First-principles data

B2 ZrIr
functional: MACE-MPA-0 (a learned potential that was trained on PBE), at its own relaxed structure and not DFT's
mean atomic volume: 18.3 Å³/atom
experimental value: volume 18.26 Å³/atom (diffraction)

Cu2ZnSiTe2S2 [#5], (001) surface plane, terminated by half a plane of Zn over Te
functional: r2SCAN
isotropic part of the surface stress tensor (positive for tension): 0.4 N/m

HfTiNb2O6N2 [#2]
functional: r2SCAN
bulk modulus B_0: 227 GPa

RhPt9Cu2 [P4/mmm]
functional: r2SCAN
magnitude of the Rh spin magnetic moment with spin-orbit coupling: 0.85 μB

Ti8FeAu3 [#123]
functional: r2SCAN
electric field gradient (EFG) V_zz at iron nuclei: 0.04 ×10²¹ V/m²

ScTiCu4Sn2 [#123]
functional: r2SCAN
rigidity modulus: 45.9 GPa
Young's modulus: 122 GPa
Poisson's ratio: 0.33
density ρ: 7.76 g/cm^3
bulk modulus: 117 GPa
elastic anisotropy index Aᵁ: 1.7

CdGa2SnAs4 [#121]
functional: r2SCAN+D3(BJ)
remark: doubtful: it includes the strain energy of another functional's geometry
E_form: -0.29 eV per atom

IrSbS [Pbca], Br on S's site, in the growth that favours it most
functional: r2SCAN with HSE06 band edges
remark: further charges may be stable
defect formation energy of the +1 charge state for E_F at the valence band edge: 0.54 eV
defect formation energy of the 0 charge state for E_F at the valence band edge: 2.51 eV

NbWMo3 [#12]
functional: r2SCAN
mean Nb Bader volume: 14.7 Å^3
mean W Bader volume: 17.4 Å^3
mean Mo Bader volume: 16.1 Å^3

BaCuZnF7 [#14]
functional: r2SCAN
hull distance: 0.0 meV/atom
energy of cohesion: 4.12 eV per atom
density ρ: 5.16 g/cm^3

CdHg4Zn3S8 [#156]
functional: r2SCAN+D4
E_form: -0.59 eV per atom

CuSn2SeS3 [#166]
functional: HSE06
calculated VBM–CBM gap: 0.00 eV

Mn2FeGe [P4/mmm]
functional: r2SCAN
mean Mn Bader volume: 11.7 Å^3
mean Fe Bader volume: 12.6 Å^3
mean Ge Bader volume: 16.6 Å^3

amorphous HfSiO4, La on Hf's site, mean over sites, Fermi level at the valence band's top, against double hcp La and hcp Hf
functional: r2SCAN
remark: the same calculation in HSE06 failed its lab check; a learned potential made the glass
E_form for charge state 0: 2.47 eV
E_form for charge state -1: 3.23 eV

PdPtBi [C2/m]
functional: r2SCAN
electric field gradient (EFG) V_zz at palladium nuclei: 1.51 ×10²¹ V/m²
abs(C_Q) for Pd: 24.1 MHz
electric field gradient (EFG) V_zz at bismuth nuclei: 8.39 ×10²¹ V/m²
η_Q(Bi): 0.73

rubidium cadmium chloride (RbCdCl3) [#62], interstitial rubidium, in the growth limit that most favours this defect
functional: r2SCAN+rVV10 with HSE06 band edges
remark: further charges may be stable
E_form (E_F at midgap): 2.00 eV